Simulation summary

At the PET-OMat-S (machine-learned potential) level, zinc-blende ZnSe (F-43m) (-1.6% uniaxial strain along [001]) shows an atomic volume of 23.5 Å3/atom. Experiment gives unstrained ZnSe (F-43m) a volume of 22.76 Å³/atom (diffraction).
At the r2SCAN level, indium(I) iodide (InI) (Cmcm, No. 63) shows an atomic volume of 37.8 Å3/atom. Measurements on InI (Cmcm) find a volume of 37.20 Å³/atom (diffraction).
According to PBE, M'-fergusonite holmium tantalate has an atomic volume of 12.4 Å3/atom.
According to PBE, L10 CuPd (P4/mmm) has an atomic volume of 13.7 Å3/atom. When CuPd (Pm-3m) is measured, the volume is 13.34 Å³/atom (diffraction).
At the PBE0 level, Sr3Sm2Zr4F28 (I-42m, No. 121) shows an atomic volume of 14.9 Å3/atom.
At the r2SCAN level, KIO4 (I41/a) shows an atomic volume of 17.2 Å3/atom. When it is measured, the volume is 17.49 Å³/atom (diffraction).
According to PBE, wurtzite gallium phosphide has an atomic volume of 21.3 Å3/atom. Measurements on GaP (F-43m) find a volume of 20.24 Å³/atom (diffraction).
At the PBEsol level, Na3PtH4 (Pmmm) shows an atomic volume of 13.1 Å3/atom.